Calculated properties

DFT-PBEsol gives PbSr₂ (No. 62) a cell volume per atom of 38 Å³/atom. In the lab, PbSr2 (Pnma) shows a volume of 38.47 Å³/atom (diffraction).

DFT-r2SCAN predicts that BeWO₄ (beryllium tungstate) (No. 216) has a cell volume per atom of 20 Å³/atom.